Computed values

- Cs4Br3Cl9 in Pm: r²SCAN+rVV10 net magnetic moment μ 0.0 Bohr magnetons per atom
- monoclinic CrW₃N₆ in C2/m, monoclinic: DFT-r2SCAN calculated density 11.64 g/cm³, decomposition energy (negative if stable) 31 meV/atom, atomization energy per atom 6.18 eV/atom
- RbCrS2 in R-3m: DFT-r2SCAN calculated density 3.87 g/cm³, decomposition energy (negative if stable) -27 meV/atom, atomization energy per atom 3.75 eV/atom
- wurtzite cadmium telluride: DFT-PBE cell volume per atom 36 A^3/atom; vs lab value: CdTe (F-43m): volume 34.01 Å³/atom (diffraction)
- hexagonal CeIr₆B₅ in P-6, hexagonal: DFT-r2SCAN cell volume per atom 12 A^3/atom
- TlGaS2 in P3m1, sheet, 4 layers: PET-MAD-S 1.6+D3(BJ) (machine-learned potential) cleaving energy 0.3 J/m²
- tetragonal bismuth(III) arsenate in I4₁/a, tetragonal: a calculation of effective masses (r²SCAN on HSE06's structure, without spin-orbit coupling) average effective mass of holes 1.27 m0, DOS effective mass of electrons m_de 1.582 m0, lightest principal electron mass 0.553 m0, heaviest principal electron mass 0.699 m0, interband spacing to the next-higher band at the electron band edge 1.45 eV, valence-band DOS effective mass 3.012 m0
- rhombohedral boron nitride, free-standing 2D crystal, 4 ML: rev-vdW-DF2 cleaving energy 0.4 J/m²
- C15 LaRh₂ in Fd-3m, cubic: anisotropic Eliashberg theory in r²SCAN T_c (anisotropic Eliashberg, r2SCAN) 0.0 K
- orthorhombic YFe₄Ge₂ in Pnnm, orthorhombic: DFT-PBE calculated density 7.45 g/cm³, decomposition energy (negative if stable) 7 meV/atom, atomization energy per atom 4.80 eV/atom, density of states at the Fermi energy 0.79 per eV per atom
- orthorhombic barium metatantalate in Pbam, orthorhombic: DFT-PBE calculated density 7.71 g/cm³, decomposition energy (negative if stable) -46 meV/atom, atomization energy per atom 7.11 eV/atom; vs lab value: BaTa2O6 (hexagonal, P6/mmm): density 7.65 g/cm³ (experimental density)
- (110)-oriented indium(III) antimonide surface, t_film = 4.7 Å: DFT (LDA) (remark: doubtful: it includes the strain energy of another functional's geometry) surface formation energy 0.4 J/m²
- Cs3V2O5F4 in P1: DFT-r2SCAN calculated density 3.72 g/cm³, decomposition energy (negative if stable) 48 meV/atom, atomization energy per atom 4.77 eV/atom
- ClF2 in P-1: r²SCAN+rVV10 cell volume per atom 16 A^3/atom
- orthorhombic CoNi₂Si₆ in Immm, orthorhombic: DFT-PBE ΔH_f -0.4 eV/atom
- RbKPb2O3 in R32: DFT-r2SCAN cell volume per atom 24 A^3/atom